chalcopyrite AgGaS2, +0.75% uniaxial strain along [001] / N12 (remark: without LO-TO splitting) / top optical phonon: 355 cm-1; vs observed: unstrained AgGaS2 (I-42d): highest zone-centre phonon = 368 cm⁻¹ (a transverse E mode)
Ga5As3S3 [Pmm2] / r2SCAN meta-GGA (remark: without LO-TO splitting) / top optical phonon: 411 cm-1
CdZnSi2As4 [I-4], +2% biaxial strain in the (100) plane / HSE06 hybrid DFT (remark: without LO-TO splitting) / top optical phonon: 390 cm-1
CsHSeO4 [No. 14] / r2SCAN meta-GGA (remark: without LO-TO splitting) / top optical phonon: 2898 cm-1
PtNi [No. 166], -1% biaxial strain in the (11-20) plane / MEAM (force field) (remark: without LO-TO splitting) / top optical phonon: 242 cm-1
In2O3 [No. 12], +3% uniaxial strain along [100], other dimensions held / HSE06 hybrid DFT (remark: without LO-TO splitting) / top optical phonon: 621 cm-1; vs observed: unstrained In2O3 (cubic bixbyite, Ia-3): highest zone-centre phonon = 628 cm⁻¹ (powder, 300 K, Raman scattering)
Fe5Pt4Ni4 [No. 87] / MACE-MPA-0 (machine-learned potential) (remark: without LO-TO splitting) / top optical phonon: 238 cm-1
CaSnF6 [No. 225] / r2SCAN meta-GGA (remark: has imaginary modes; without LO-TO splitting) / top optical phonon: 629 cm-1
Hf2TaC2N [No. 156] / MACE-MPA-0 (machine-learned potential) (remark: without LO-TO splitting) / top optical phonon: 579 cm-1
MgSe [No. 160] / r²SCAN+rVV10 (remark: without LO-TO splitting) / top optical phonon: 318 cm-1
AgPt2Se3 [P-3m1] / r2SCAN meta-GGA (remark: without LO-TO splitting) / top optical phonon: 235 cm-1
AgCuGa2Te2Se2 [No. 5] / r²SCAN+rVV10 (remark: without LO-TO splitting) / top optical phonon: 231 cm-1
ScIn3GaN5 [No. 160] / r2SCAN meta-GGA (remark: without LO-TO splitting) / top optical phonon: 687 cm-1
AlB2-type YSi2, +3.6% shear strain between [0001] and [1-100] / HSE06 hybrid DFT (remark: without LO-TO splitting) / top optical phonon: 420 cm-1
LuFeSi [No. 139] / PET-OMat-S (machine-learned potential) (remark: without LO-TO splitting) / top optical phonon: 378 cm-1
ScVO2(SeO3)2 [No. 14] / r2SCAN meta-GGA (remark: without LO-TO splitting) / top optical phonon: 1056 cm-1